Computed values

| Formula | Symmetry | Case | lab value | Method | Remark | Result |
|---|---|---|---|---|---|---|
| SnCuO2 | P4mm, no. 99 | - | - | rev-vdW-DF2 | - | DOS near EF (about ±0.2 eV) 0.356 states/eV per atom |
| ScO2H | Cmc21, no. 36 | - | - | r2SCAN | - | theoretical minimum direct band gap 5.01 eV |
| PtPbF4 | I4/mcm, no. 140 | - | - | r2SCAN | - | cell volume per atom 15.9 Å³ per atom |
| Al4P3Sb | R3m, no. 160 | - | - | PBEsol | - | enthalpy of formation -0.40 eV atom⁻¹ |
| Pd3CaSi2 | P6/mmm, no. 191 | wavelength: 633, thickness: 10 | - | PBEsol | - | lowest of the three principal plasma energies 3.94 eV; reflectance at 633 nm 55 %; plasmonic quality factor −ε1/ε2 at 633 nm 0.57; L* value 75; color coordinate a* 4; color coordinate b* 4 |
| Ga4Tl4SSe7 | Pm, no. 6 | under biaxial strain of +2% in the (001) plane | - | rev-vdW-DF2 | - | cell volume per atom 28.1 Å³ per atom |
| Nb2TaCN2 | P-6m2, no. 187 | - | - | PET-MAD-S 1.6 (machine-learned potential) | - | lowest optical-branch frequency at the BZ center (negative for an imaginary mode) 127.1 cm-1 |
| delafossite AlCuO2 | R-3m, no. 166 | - | - | PBE | - | elastic stiffness constant C33 528.4 GPa; elastic stiffness constant C44 38.45 GPa; ν_VRH 0.297; longitudinal wave speed cL in a polycrystal 7.438 km s⁻¹; polycrystalline transverse sound velocity 3.996 km s⁻¹; elastic-constant Debye temperature TD 611.4 K |
| low quartz (SiO2) | - | under biaxial strain of -1% in the (0001) plane | unstrained SiO2 (P3121): thermal conductivity 6.21 W/(m K) (single crystal, in the basal plane, 300 K, TPRC recommended value from compiled measurements); unstrained SiO2 (quartz, P3121): thermal conductivity 7.69 W/(m K) (average over directions), thermal conductivity 9.2 W/(m K) (single crystal, along c, 298 K) | PBEsol | - | lowest optical-branch frequency at the BZ center (negative for an imaginary mode) 125.1 cm-1; average κL at 300 K 5.927 W/(m·K); lattice contribution to the thermal conductivity normal to the c axis at 300 K 4.527 W/(m·K); κL,c(300 K) 8.728 W/(m·K); average κL at 300 K (isotopically pure) 5.940 W/(m·K) |
| Ga2InP2As | P3m1, no. 156 | - | - | PBEsol | - | lowest optical-branch frequency at the BZ center (negative for an imaginary mode) 53.15 cm-1; average κL at 300 K 29.61 W/(m·K); lattice contribution to the thermal conductivity normal to the c axis at 300 K 31.62 W/(m·K); κL,c(300 K) 25.60 W/(m·K); average κL at 300 K (isotopically pure) 30.17 W/(m·K) |
| BeBF5 | Cc, no. 9 | - | - | r2SCAN+rVV10 | - | D_calc 2.51 g/cm³; formation energy ΔEcp relative to the most competing phases 6 meV/atom; atomisation energy per atom 5.32 eV atom⁻¹ |
| PdNaSb | F-43m, no. 216 | - | - | r2SCAN | - | D_calc 6.32 g/cm³; formation energy ΔEcp relative to the most competing phases 196 meV/atom; atomisation energy per atom 2.93 eV atom⁻¹; electronic density of states at the Fermi level N(EF) 0.55 per eV per atom |
| Cr2AgK3O8 | P-3m1, no. 164 | - | - | r2SCAN+rVV10 | - | D_calc 3.54 g/cm³; formation energy ΔEcp relative to the most competing phases -2 meV/atom; atomisation energy per atom 4.52 eV atom⁻¹ |
| SnSSe | P21/m, no. 11 | atomically thin sheet, 1 monolayer | - | PET-OMat-S+D3(BJ) (machine-learned potential) | - | energy of cleavage 0.33 J/m² |
| Al2Pt3 | C2/m, no. 12 | - | - | PBE | - | cell volume per atom 14.8 Å³ per atom |
| Al2ScGaN4 | R-3m, no. 166 | - | - | PBEsol | - | electron effective mass m* 0.46 mₑ |
| adamite (Zn2AsO5H) | - | - | - | r2SCAN+rVV10 | - | theoretical minimum direct band gap 2.85 eV |
| AgTcZr2 | Fm-3m, no. 225 | - | - | isotropic Eliashberg theory in PBEsol | - | superconducting transition temperature from isotropic Eliashberg theory 1.0 K |
| CuRh | P3m1, no. 156 | - | - | PBEsol | - | intrinsic resistivity at 300 K 11.6 uOhm cm |
| hydrophilite (CaCl2) | - | - | volume 28.09 Å³/atom (diffraction) | PBEsol | - | cell volume per atom 27.3 Å³ per atom |
| MnCu2Br4 | I-42m, no. 121 | - | - | r2SCAN+U+rVV10 | the magnetic order is undecided | magnetic moment per atom 0.00 μB/atom |
| rock-salt LaS | Fm-3m, no. 225 | external pressure of 1 GPa | LaS (Fm-3m) at ambient pressure: volume 25.08 Å³/atom (diffraction) | PET-OMAD-S (machine-learned potential) | - | cell volume per atom 24.4 Å³ per atom |
| BiPb3Pt | P42/mnm, no. 136 | - | - | r2SCAN+rVV10 | - | magnetic moment per atom 0.00 μB/atom |
| SrZn2Sb2 | P-3m1 | +4.5% biaxial strain in the (0001) plane | - | LAK | doubtful | DOS near EF (about ±0.2 eV) 0.043 states/eV per atom |